Simulation summary

With GLLB-SC, we obtain for Cd4As5P3 (P2) (remark: doubtful) a hole mass (harmonic mean over directions) of 0.223 m_e. Calculations on electrons in BaCu3InS4 (Ama2) with r²SCAN + SOC yield a Seebeck coefficient at 900 K (doping 1e+18 per cm³) of -472 μV/K, a Seebeck coefficient at 900 K (doping 1e+19 per cm³) of -280 μV/K and a Seebeck coefficient at 900 K (doping 1e+20 per cm³) of -118 μV/K. Calculations on Na2PdP2O7 (C2/c) (300 K) with r2SCAN yield a lattice thermal conductivity (a) of 2.1 W/(m K), a lattice thermal conductivity (b) of 1.5 W/(m K) and a lattice thermal conductivity (c) of 2.3 W/(m K). Calculations on V2WTe6 (C2/m) with r²SCAN+rVV10 yield a states at the Fermi level per eV per atom of its element (V 3d) of 0.28, a states at the Fermi level per eV per atom of its element (W 5d) of 0.28, a states at the Fermi level per eV per atom of its element (Te 5s) of 0.002 and a states at the Fermi level per eV per atom of its element (Te 5p) of 0.087. With derived from the RPA on the volume (on r²SCAN's orbitals), we obtain for scandium monosilicide (Immm) a density by the RPA of 3.24 g/cm³. In experiments on ScSi (Cmcm), the density is 3.363 g/cm³ (X-ray). Calculations on FeB4 (Pnnm) (+3% biaxial strain in the (001) plane) with r2SCAN yield a lattice constant a of 4.650 Å, a lattice constant b of 5.411 Å, a lattice constant c of 2.947 Å, a density of 4.438 g/cm³, a mean distance to the nearest neighbour of 1.794 Å and a shortest distance from B to its first shell of neighbours of 1.734 Å. Experimentally, FeB4 (orthorhombic Pnnm) has a = 4.579, b = 5.298, c = 2.999 Å (single crystal X-ray diffraction, on the paper's own axes). Calculations on Pt2Co4Pd (R3m) with EAM (force field) yield a shear modulus (Hill average) of 64.44 GPa, a Young's modulus (Hill average) of 174.9 GPa, an elastic constant C11 of 307.2 GPa, an elastic constant C12 of 162.8 GPa, an elastic constant C13 of 143.9 GPa and an elastic constant C33 of 315.4 GPa. Calculations on Ag2NpO2(PO4)2 (C2/m) with r2SCAN yield a nearest neighbours (P–O) of 1.52 Å, a nearest neighbours (Np–O) of 1.77 Å and a nearest neighbours (Ag–O) of 2.13 Å. Calculations on CaPtAuSb2 (P21/m) with r2SCAN yield a nearest neighbours (Pt–Sb) of 2.60 Å, a nearest neighbours (Au–Sb) of 2.79 Å and a nearest neighbours (Ca–Au) of 3.20 Å. With r²SCAN+U, we obtain for MnAs2O6 (P-31m) (300 K) a cubic forces at classical thermal displacements percent of harmonic of 11, a four phonon percent of heat carrying phonons scattering of 6 and a tunnelling percent of conductivity of 2. With r2SCAN, we obtain for Ru2InP (Pmmn) a shear modulus of 73.3 GPa, a Young's modulus of 192 GPa, a Poisson ratio of 0.31, a density of 9.07 g/cm³, a hydrostatic bulk modulus of 167 GPa and a universal anisotropy index of 0.51. With r2SCAN, we obtain for Ti3TaAl2C2 (P3m1) a shear modulus of 130 GPa and a Young's modulus of 307 GPa. Calculations on Hf3Fe2 (P4/mmm) with r2SCAN (remark: metallic, and in good metals electrons carry most of the heat) yield a bulk over shear modulus of 1.98, a longitudinal sound speed of 4.20 km/s, a transverse sound speed of 2.31 km/s, a mean sound speed of 2.57 km/s, a Debye temperature of 299 K and a minimum lattice thermal conductivity of 0.75 W/(m K). Calculations on KSbBr2F4 (P42/m) with r2SCAN yield a mean electron effective mass of 1.10 m_e. With r²SCAN+rVV10, we obtain for the rutile-structured TiO2 (110)–Au (001) interface a spacing of 1.93 Å. Calculations on a B_Si-Na_i pair in silicon with HSE06 yield a net spin moment (charge 0) of 0 μB.